Calculated properties

When MnTaO3F in Pc is calculated with r2SCAN+U, the maximum altermagnetic splitting ΔE_max is 0.17 eV, the mean altermagnetic spin-splitting energy ⟨ΔE⟩ is 0.061 eV and the energy of the lowest non-altermagnetic order relative to the lowest altermagnetic order is 1.1 meV per magnetic atom.

We ran r2SCAN meta-GGA on LiCaBO₃ in P6₃/m and found that its V/N is 11.4 Å^3/atom. Experiment gives LiCaBO3 (Pbca) a volume of 10.30 Å³/atom (diffraction).